Calculated properties

At the HSE level, chalcopyrite AgGaTe₂ shows a computed smallest direct band-gap energy E_g,dir of 1.23 eV. When it is measured, the band gap is 1.32 eV.

According to HSE, Zr₃Ge₂O₁₀ (#88) has a computed smallest direct band-gap energy E_g,dir of 5.98 eV.

According to HSE, NaLi₅MgTe₄ (#15) has a computed smallest direct band-gap energy E_g,dir of 3.36 eV.

At the an optimally tuned hybrid with spin-orbit coupling level, defect chalcopyrite ZnGa₂S₄ (structure relaxed at the r²SCAN level) shows a computed smallest direct band-gap energy E_g,dir of 4.04 eV.

According to HSE, C₁₃H₉N₅O₂ (#2) has a computed smallest direct band-gap energy E_g,dir of 3.00 eV and a computed E_g (with SOC) of 2.94 eV.

At the HSE level, Ba₂InOsO₆ (#225) shows a computed smallest direct band-gap energy E_g,dir of 2.63 eV.

According to r²SCAN, Ba₂GaO₃F (#129) has a computed smallest direct band-gap energy E_g,dir of 3.25 eV.

According to r²SCAN, AgHfTeO6 (C2/c) has a computed smallest direct band-gap energy E_g,dir of 0.71 eV and a computed E_g (with SOC) of 0.63 eV.

At the HSE level, ZnGa2SiP4 (I-42m) shows a computed smallest direct band-gap energy E_g,dir of 2.16 eV.

At the HSE level, wolframite-type ScTaO₄ (#13) shows a computed smallest direct band-gap energy E_g,dir of 5.83 eV.

At the HSE level, Na₂ZnSbH (#11) shows a computed smallest direct band-gap energy E_g,dir of 2.29 eV, a computed E_g (with SOC) of 1.83 eV and a computed direct gap E_g,dir with spin-orbit coupling included of 2.27 eV.

At the HSE level, SrMnN₂ (#14) shows a computed smallest direct band-gap energy E_g,dir of 1.24 eV.

At the HSE level, TiVRhIn (#216) shows a computed smallest direct band-gap energy E_g,dir of 1.04 eV.

At the r2SCAN+U level, Ba₂CuPuO₆ (#87) shows a computed smallest direct band-gap energy E_g,dir of 1.12 eV.

According to HSE, K₂NaLaF₆ (#14) has a computed smallest direct band-gap energy E_g,dir of 8.62 eV and a computed E_g (with SOC) of 8.59 eV.

According to HSE, C₁₇H₁₃ClFNO₃ (#2) has a computed smallest direct band-gap energy E_g,dir of 2.92 eV and a computed E_g (with SOC) of 2.89 eV.

According to HSE, HgGeN₂ (#33) has a computed smallest direct band-gap energy E_g,dir of 1.20 eV.

At the HSE level, ordered Rb₂AuSb₀.₅P₀.₅ (#38) shows a computed smallest direct band-gap energy E_g,dir of 1.60 eV, a computed E_g (with SOC) of 1.52 eV and a computed direct gap E_g,dir with spin-orbit coupling included of 1.52 eV.

At the HSE level, Cs₃PaSe₈ (#121) shows a computed smallest direct band-gap energy E_g,dir of 2.33 eV, a computed E_g (with SOC) of 2.14 eV and a computed direct gap E_g,dir with spin-orbit coupling included of 2.18 eV.

According to HSE, RbNaCuBr₄ (#2) has a computed smallest direct band-gap energy E_g,dir of 1.85 eV.

According to r2SCAN+rVV10, RbCaICl₂ (#123) has a computed smallest direct band-gap energy E_g,dir of 5.17 eV and a computed E_g (with SOC) of 4.85 eV.

According to HSE, Ag₂CdGeTe₄ (#82) has a computed smallest direct band-gap energy E_g,dir of 0.82 eV.

At the HSE level, pyrite-type SnN₂ shows a computed smallest direct band-gap energy E_g,dir of 2.61 eV.

At the HSE level, glaserite-type Na₃Fe(PO₄)₂ shows a computed smallest direct band-gap energy E_g,dir of 3.84 eV.

At the HSE level, CsLuZnTe₃ (#63) shows a computed smallest direct band-gap energy E_g,dir of 2.11 eV.

According to r²SCAN, FrIn₅S₈ (#12) has a computed smallest direct band-gap energy E_g,dir of 1.92 eV, a computed E_g (with SOC) of 1.86 eV and a computed direct gap E_g,dir with spin-orbit coupling included of 1.92 eV.

According to HSE, antifluorite Mg₂Sn (#225) has a computed smallest direct band-gap energy E_g,dir of 2.10 eV. As measured, it has a smallest direct gap of 1.2 eV.

According to r²SCAN, Rb₃H₆TeO₆Cl₃ (#167) has a computed smallest direct band-gap energy E_g,dir of 4.37 eV and a computed E_g (with SOC) of 4.32 eV.

According to HSE, ZnMn₂Cl₆ (#15) has a computed smallest direct band-gap energy E_g,dir of 4.99 eV.

According to r2SCAN+rVV10, Ba3YAs3 (P21/c) has a computed smallest direct band-gap energy E_g,dir of 1.70 eV.

At the r2SCANh level, CaMg₂Bi₂ (#164) (lattice parameters and atomic positions from r2SCAN+rVV10) shows a computed smallest direct band-gap energy E_g,dir of 1.51 eV.

According to r2SCAN+U, Ba₂UCmO₆ (#225) has a computed smallest direct band-gap energy E_g,dir of 2.77 eV and a computed E_g (with SOC) of 2.11 eV.